First-principles data

Formula, Space group, Case, measured, Functional, Result
hexagonal YGaO₃, No. 185, -, -, r2SCAN, largest linear electro-optic coefficient 0.61 pm/V; max. electro-optic FOM (n³r) 4.73 pm/V; maximum electro-optic figure of merit n³r/ε (ε along the field) 0.41 pm/V
La₂Rh₄Sn₃Bi, No. 115, -, -, r2SCAN, absorption cross section per unit volume of a small sphere in water from 400 to 700 nm 21 μm²/μm³; absorption cross section per unit volume of a small sphere in water from 700 to 1350 nm 6.7 μm²/μm³
BiAmO₂Cl₂, No. 99, -, -, r2SCAN, E_above_hull 0.0 meV per atom; cohesive energy of the solid 4.33 eV per atom; D_calc 8.31 g/cm^3; SOC-corrected formation energy -2.135 eV per atom
NaRaCuF₆, No. 149, -, -, HSE06, calculated smallest direct gap 4.22 eV; calculated band gap in the presence of spin-orbit coupling 4.16 eV
AlIn₃P₃Sb, No. 6, uniaxial [100] strain of +1.2%, -, PBEsol, lowest q = 0 optical phonon frequency ν_opt (minus sign if imaginary) 41.39 cm^-1
GePBr, No. 62, Ge_P center, -, "the study of a defect (r²SCAN+rVV10, along one configuration coordinate)", defect luminescence FWHM at 300 K 0.41 eV; Huang–Rhys parameter S of the defect center 29.2
KSb₄O₆I, No. 191, -, -, r2SCAN, conduction-band effective mass 0.68 m_e
LiH, No. 160, -4.5% (0001) biaxial strain, "unstrained LiH (Fm-3m): refractive index 1.9847 (at 589.2 nm, 298 K, prism refraction); unstrained LiH (NaCl type, Fm-3m): electronic permittivity 3.6 (infrared reflectivity oscillator fit)", r²SCAN+D4, lowest q = 0 optical phonon frequency ν_opt (minus sign if imaginary) 243.6 cm^-1; average high-frequency dielectric constant 3.856; n∞ (orientational average) 1.964; ne − no 0.035
Pd₉In₇Se₄, No. 166, -, -, r²SCAN+rVV10, volume per atom 19.4 A^3/atom
DyOs₂(0001) surface, No. 194, Os termination above Dy, -, r2SCAN, work function 3.12 eV
La6MgZn5, Immm, -, -, r2SCAN, R(450 nm) 62 %; R(550 nm) 63 %; R(633 nm) 59 %; R(650 nm) 58 %
Ti4C2O, C2/m, -, -, r2SCAN, imaginary part of the interband dielectric function at 3 eV 12; imaginary part of the interband dielectric function at 5 eV 10